AlGa2Te3 (space group C2/m) | r2SCAN+rVV10 | phonon cutoff frequency: 383 cm^-1 | highest LO phonon frequency at Γ: 382 cm^-1 | ⟨ωph⟩: 152 cm^-1 | Debye temperature ΘD based on the mean phonon frequency ⟨ω⟩: 291 K | largest phonon band gap: 50 cm^-1 | zero-point vibrational energy: 28.2 meV/atom
RbCuO2 (space group Cmcm) | r2SCAN shifted to the HSE06 gap | E_onset (direct absorption, α = 1/μm): 3.50 eV | calculated absorption onset energy minus bandgap: 0.48 eV | E_onset (direct absorption, α = 10/μm): 4.33 eV | 589 nm absorption coefficient due to k-conserving transitions: 0.00 per μm | limiting efficiency of a 0.5-micrometre-thick solar cell based on the direct absorption spectrum: 0.9 %
In2Zn2S5 (space group R3m) | LAK | mean atomic volume: 23.0 Å^3/atom [experimental value: volume 22.00 Å³/atom (diffraction)]
CdMg3SeTe3 (space group Amm2) | PBEsol | lowest zone-center optical phonon frequency (negative if imaginary): 33.85 cm^-1
Al4GaCu3Y2 (space group P-4m2) | r2SCAN | elastic constant C11: 177 GPa | elastic constant C12: 40.3 GPa | elastic constant C13: 75.4 GPa | elastic constant C33: 140 GPa | elastic constant C44: 48.1 GPa | elastic constant C66: 52.5 GPa
alpha-Bi2Mg3 | revTPSS | shear modulus of a randomly oriented polycrystal: 16.8 GPa | orientation-averaged Young's modulus: 44.1 GPa | effective isotropic Poisson ratio: 0.316 | C11: 63.7 GPa | C12: 34.7 GPa | C13: 23.1 GPa [experimental value: shear modulus 13.4 GPa (resonant ultrasound spectroscopy), Young's modulus 36 GPa (by resonant ultrasound spectroscopy)]
Ti3Sb (space group Pm-3n) | r2SCAN | Ti RMS displacement per axis at 298 K: 0.075 Å | Sb RMS displacement per axis at 298 K: 0.072 Å
GaSb (100) [F-43m]/CdSnAs2 (100) [I-42d] heterostructure, lattice match 3 | r2SCAN+rVV10 with dielectric-dependent hybrid r2SCAN band edges (remark: not checked against measurements) | band offset VBM(film) − VBM(substrate): 0.47 eV | band offset CBM(film) − CBM(substrate): 0.86 eV
SrMnCoAs2 (space group I-4m2) | r2SCAN | formation energy: -0.72 eV/atom
Mo4W2VNb2 (space group C2/m) | r2SCAN | reflectivity for light of wavelength 450 nm: 58 % | reflectivity for light of wavelength 550 nm: 58 % | reflectivity for light of wavelength 633 nm: 60 % | reflectivity for light of wavelength 650 nm: 61 %
BaTe3 (space group P-42_1m), electron carriers | HSE06 with spin–orbit coupling | peak thermoelectric power factor per relaxation time at room temperature for a thermopower magnitude of 100 μV/K or more: 4.9 ×10¹⁰ W/(m K² s)
Zn8AuNi2 (space group C2/m) | r2SCAN | density of states at the Fermi level with spin-orbit coupling: 0.29 per eV per atom